Calculated properties

We ran DFT (PBE) on a nanosheet of tungsten diselenide (WSe₂) (double layer, 180° relative rotation, Se facing a hollow of the other layer) and found that its ionization potential (IP) is 5.0 eV.

When monoclinic potassium triborate (KB₃O₅) (Cm) is calculated with r²SCAN+rVV10, the V/N is 14 Å³ per atom.

When zavaritskite (BiOF) (P4/nmm) is calculated with r2SCAN meta-GGA, the density is 9.30 g/cm^3. Experiment gives it a density of 9.21 g/cm³ (zavaritskite, from X-ray cell).

When antifluorite potassium telluride (+2% uniaxial strain parallel to [001]) is calculated with DFT (PBEsol), the wavenumber of the lowest-lying optical phonon at the Brillouin zone centre (negative if imaginary) is 104.0 cm^-1.

When tetragonal TaBa₂TlO₆ (I4/m) is calculated with r2SCAN meta-GGA, the calculated energy band gap is 2.8 eV.

We ran DFT (PBEsol) on cubic germanium(IV) sulfide (GeS₂) (Pa3̄) (using the SnS₂ cell parameters) and found that its calculated energy band gap is 0.0 eV. In experiments on unstrained GeS2 (amorphous), the optical gap is 3.15 eV.

We ran DFT (PBEsol) on cubic Pd₂LuLi (Fm3̄m) and found that its density is 9.79 g/cm^3 and its D(E_F) is 0.40 per eV per atom.

When orthorhombic boron nitride (BN) (Fmm2) (P = 4 GPa) is calculated with DFT-LDA, the directionally averaged hole effective mass (harmonic mean) is 0.871 m_0.

We ran r2SCAN meta-GGA on triclinic KBS₂O₈ (P1) and found that its calculated energy band gap is 6.5 eV.

When trigonal GaInLaH (P3m1) is calculated with r2SCAN meta-GGA, the density is 6.67 g/cm^3, the E_coh per atom is 3.46 eV/atom and the D(E_F) is 0.037 per eV per atom.

When 1T-palladium ditelluride is calculated with r2SCAN meta-GGA, the phonon-limited resistivity at 300 K along the most conductive direction (r2SCAN) is 22.05 micro-ohm cm, the r2SCAN electrical resistivity anisotropy ratio (max/min) is 1.2, the phonon-limited resistivity at 77 K from the Ziman formula (r2SCAN) is 4.82 micro-ohm cm, the r2SCAN relative temperature coefficient of the electron-phonon resistivity, d(ln ρ)/dT, at 300 K is 0.345 % per K, the Drude mean free time of electrons at 300 K from the r2SCAN functional is 7.3 fs and the intraband plasma energy at the r2SCAN level is 5.35 eV. Experiment gives PdTe2 (P-3m1) a plasma energy of 4.5 eV (in the basal plane, 10 K, infrared reflectivity).

We ran r²SCAN, static, by perturbation theory on Li2CaGeO4 (I-42m) and found that its powder average of the second-order non-linear coefficient d at zero frequency is 0.65 pm/V and its maximum static SHG coefficient for parallel polarizations is 0.89 pm/V.

We ran MACE-MPA-0 (machine-learned potential) on trigonal NbZrN (P3m1) and found that its wavenumber of the lowest-lying optical phonon at the Brillouin zone centre (negative if imaginary) is 127.0 cm^-1.

When rhombohedral BiTi₆Sb (R3̄) is calculated with DFT (PBE), the density is 7.01 g/cm^3, the decomposition energy ΔE_d (compound minus competing phases) is 2 meV atom⁻¹, the E_coh per atom is 4.86 eV/atom and the D(E_F) is 1.71 per eV per atom.

We ran r2SCAN meta-GGA on LiMn2SbO6 (R3) and found that its magnetic moment is 0.2 Bohr magnetons per atom.

When KGe3NbO9 (P-6c2) (compare: mixture) is calculated with RPBE, the volume V from the Hammer–Hansen–Nørskov functional (RPBE) is 16.67 Å³ per atom and the RPBE formation energy is -1.839 eV/atom.

When Cr6IrSi (Pm-3) is calculated with DFT-LDA, the inverse absorption coefficient α⁻¹ at 30.4 nm from time-dependent density functional theory is 32.1 nm, the inverse absorption coefficient α⁻¹ at 58.4 nm from time-dependent density functional theory is 7.8 nm, the TDDFT reflectance at 30.4 nm is 0.27 % and the TDDFT reflectance at 58.4 nm is 22.4 %.

When RhBO3 (P6322) is calculated with r2SCAN meta-GGA, the magnetic moment is 0.0 Bohr magnetons per atom.

When orthorhombic SnCaBa (Pnma) is calculated with r²SCAN+rVV10, the V/N is 38 Å³ per atom.

We ran PBE+D3(BJ) on a nanosheet of rhombohedral LaCeTeI₂ (R3m) (layer number N = 1) and found that its cleavage energy E_cl is 0.3 J/m².

We ran r²SCAN+U on rhombohedral FeBiSr₂O₆ (R32) and found that its V/N is 13 Å³ per atom.

When Na4TiSe4 (P-421c) is calculated with r2SCAN meta-GGA, the enthalpy of formation is -1.3 eV/atom.

We ran r2SCAN meta-GGA on tetragonal Ta₃Ge₂ (P4/mbm) and found that its density is 13.87 g/cm^3, its E_coh per atom is 6.65 eV/atom and its D(E_F) is 0.53 per eV per atom.

When tetragonal Nb₂Ta₂BaO₆ (P4/mmm) is calculated with r2SCAN meta-GGA, the ω_log (r2SCAN) is 28.8 meV and the twice the first moment of the Eliashberg function α²F(ω) is 319 meV².